Calculated properties

Formula	Symmetry	Case	experimental value	Method	Remark	ω_max(Γ) [cm⁻¹]
AgCNS	Pnnm, #58	-	AgCNS (C2/c): highest zone-centre phonon = 2150 cm⁻¹ (powder, Raman)	MACE-MPA-0 (machine-learned potential)	without LO-TO splitting	2146
CaBe2As2	P-3m1	-	-	r2SCAN meta-GGA	without LO-TO splitting	476
ZrCoNiZn	F-43m	-0.5% uniaxial strain along [111]	-	r2SCAN meta-GGA	without LO-TO splitting	237
SnHg4Se4Te	R3m, #160	-	-	r²SCAN+rVV10	without LO-TO splitting	167
Fe5Zn	P4/mmm, #123	-	-	PET-OMat-S (machine-learned potential)	without LO-TO splitting	277
Na2BiSbO4	C2	-	-	MACE-MPA-0+D3(BJ) (machine-learned potential)	without LO-TO splitting	541
ZnGeSe2	P3m1, #156	-	-	r²SCAN+rVV10	without LO-TO splitting	227
RbTaSCl4	C2, #5	-	-	DFT (PBEsol)	without LO-TO splitting	464
BaMg2Si2	I4/mmm, #139	-	-	r2SCAN meta-GGA	without LO-TO splitting	353
Sc5AgS8	F-43m	-	-	DFT (PBEsol)	without LO-TO splitting	377
Ca6NbO8	Fm-3m, #225	-	-	r2SCAN meta-GGA	without LO-TO splitting	603
L12 Cu3Al	Pm-3m, #221	-	-	r2SCAN meta-GGA	without LO-TO splitting	304
ordered ZnS0.25Se0.75	P3m1, #156	at 1.5 gigapascals	-	HSE06 hybrid DFT	without LO-TO splitting	322
Ba2MgSi2O7	P-421m	-	-	r2SCAN meta-GGA	without LO-TO splitting	983
Ba3Al2MoO9	P-3m1, #164	at 2 gigapascals	-	HSE06 hybrid DFT	without LO-TO splitting	776
SrTe2O6	P312, #149	-	-	r2SCAN meta-GGA	has imaginary modes; without LO-TO splitting	663